When AgInTe2 (I-42d) is measured, the thermal conductivity is 2.05 W/(m K) (polycrystal, 295 K, laser flash). Calculations on rhombohedral AgInTe2 (silver indium ditelluride) (R3m) with DFT-PBEsol (remark: doubtful; metallic, and in good metals electrons carry most of the heat; the lattice part leaves out scattering by electrons, so may be too high) yield a lattice thermal conductivity parallel to c (300 K) of 1.548 W/(m K).